First-principles data

DFT (r2SCAN) run on Rb2Cd(CO3)2 (R-3m) finished: energy offset between the first and second valence bands = 0.08 eV
optPBE-vdW run on rhombohedral SnGeSi3 (R-3m), Sb dopant on a Sn site, site fraction 1/6 (remark: doubtful: it includes the strain energy of another functional's geometry) finished: energy of substitution = 0.63 eV
r2SCAN with HSE06 band edges run on monoclinic Li4SeO5 (C2/c), Cl dopant on an O site, 8f site at (0.18, 0.33, 0.66), most favorable growth conditions for the defect finished: formation energy with the Fermi level at midgap = 2.65 eV
hybrid DFT (HSE06) run on rhombohedral ZnIn2Se4 (R3m) finished: calculated smallest direct gap = 0.73 eV, calculated SOC-corrected band gap = 0.60 eV, calculated lowest direct energy gap with spin–orbit effects = 0.60 eV; vs measured: ZnIn2Se4 (defect chalcopyrite, I-4): band gap 1.82 eV (298 K); ZnIn2Se4 (phase not stated): smallest direct gap 2.0 eV
DFT (r2SCAN) run on orthorhombic Sc2B3C (Pmm2) finished: single-crystal elastic constant C11 = 555 GPa, single-crystal elastic constant C12 = 90.5 GPa, single-crystal elastic constant C13 = 40.6 GPa, single-crystal elastic constant C22 = 392 GPa, single-crystal elastic constant C23 = 85.0 GPa, single-crystal elastic constant C33 = 571 GPa
DFT (r2SCAN) run on rhombohedral NaLi6SbO6 (R-3m) finished: electron band mass = 0.50 mₑ
a learned potential, harmonic, on a structure that the potential relaxed and DFT didn't run on orthorhombic AgSn3 (Pmm2) finished: minimum optical mode frequency at Γ from a machine-learning force field (MLFF, imaginary modes negative) = -28 cm-1, ω_max(Γ) (MLIP, no LO-TO splitting) = 129 cm-1, MLIP-predicted frequency of the softest cell-doubling mode (negative for an unstable mode) = -30 cm-1, largest imaginary phonon frequency from a machine-learning potential (given as negative, 0 if none) = -30 cm-1, maximum phonon frequency (machine-learning potential) = 145 cm-1
GW (G0W0@r2SCAN) run on inverse spinel MgGa2O4 (P4122) finished: calculated smallest direct gap = 5.83 eV, VBM quasiparticle weight Z = 0.79, quasiparticle renormalization factor Z at the CBM = 0.85, calculated SOC-corrected band gap = 5.67 eV, calculated lowest direct energy gap with spin–orbit effects = 5.82 eV
r2SCAN+rVV10 run on film of AlInAs2(100) [P-4m2] [zincblende (110)] on InS(010) [Pnnm] finished: work of interfacial separation = 1.22 J m-2, shortest interfacial contact distance = 2.24 Å, interfacial dipole = -1.06 eV
DFT (r2SCAN) run on orthorhombic Sc3Au2Zn9 (Immm) finished: ε2 at 0.5 eV excluding the intraband (Drude) term = 85, ε2 at 0.75 eV excluding the intraband (Drude) term = 54, ε2 at 1 eV excluding the intraband (Drude) term = 42, ε2 at 1.25 eV excluding the intraband (Drude) term = 39, ε2 at 1.5 eV excluding the intraband (Drude) term = 23, ε2 at 2 eV excluding the intraband (Drude) term = 12
DFT (r2SCAN) run on CoNiIr (Imm2) finished: D(EF) = 0.99 per eV per atom
DFT (r2SCAN) run on SrMg2Zn3 (Cmmm) finished: elastic shear modulus = 33 GPa, Young's modulus of elasticity = 80 GPa
r2SCAN+rVV10 run on PtTeS/MoSe2 heterobilayer finished: Eb = 16.9 meV/Å², van der Waals gap = 3.31 Å, interfacial dipole = 0.273 eV
DFT (r2SCAN) run on tetragonal CaNiPdSi2 (I-4m2) finished: dip position in the reflection spectrum = 470 nm, reflectivity at the bottom of the spectral dip = 40 %
r2SCAN+rVV10 run on triclinic C24H18BrCo2KO8 (P-1) finished: nearest-neighbour bond length d(H–C) = 1.08 Å, nearest-neighbour bond length d(H–O) = 1.12 Å, nearest-neighbour bond length d(C–O) = 1.23 Å, C–C nearest-neighbor distance = 1.42 Å, nearest-neighbour bond length d(Co–C) = 2.01 Å, nearest-neighbour bond length d(H–Br) = 2.63 Å
r2SCAN+rVV10 run on orthorhombic GaHfSbO6 (P212121) finished: magnetic moment = 0.00 μB/atom
r2SCAN+rVV10 run on I4/mcm CuAl2(110) on P3121 AlPO4(0001) finished: shortest interfacial contact distance = 1.82 Å, interfacial dipole = -1.25 eV
r2SCAN+D3(BJ) run on triclinic C20H20F6O4PS12 (P-1), -0.75% [010] uniaxial strain finished: cell parameter a = 5.701 Å, lattice parameter b = 8.824 Å, cell length c = 15.91 Å, density = 1.930 g cm⁻³, mean nearest-neighbour distance = 1.326 Å, shortest H–neighbor distance in the first coordination shell = 1.085 Å; vs measured: C20H20F6O4PS12 (P-1): a = 5.781, b = 9.22, c = 15.784 Å (single crystal, 293 K, single-crystal X-ray diffraction, on the paper's own axes)
HSE06 + SOC run on orthorhombic LiLa2HO3 (Immm), conduction-band electrons finished: Seebeck coefficient S at T = 600 K and doping concentration 1e+18 cm⁻³ = -589 uV/K, Seebeck coefficient S at T = 600 K and doping concentration 1e+19 cm⁻³ = -391 uV/K, Seebeck coefficient S at T = 600 K and doping concentration 1e+20 cm⁻³ = -200 uV/K, Seebeck coefficient S at T = 600 K and doping concentration 1e+21 cm⁻³ = -47 uV/K
HISS run on monoclinic FePtNi10 (C2/m), -2.4% strain along [010], no Poisson relaxation finished: calculated bandgap energy = 0.00 eV
DFT (r2SCAN) run on monoclinic BaNb2O6 (C2/m) finished: electron band mass = 1.10 mₑ
DFT (r2SCAN) run on DyPtSi (Pnma) finished: formation energy per atom = -1.30 eV atom⁻¹
DFT (r2SCAN) run on rhombohedral Mg2Zr2Ir3 (R-3m) finished: PDOS(EF) of zirconium 4d orbitals per eV per atom of Zr = 0.63, PDOS(EF) of iridium 5d orbitals per eV per atom of Ir = 0.28
r2SCAN+rVV10 run on monoclinic K3ZrS3 (C2/m) finished: energy offset between the first and second valence bands = 2.91 eV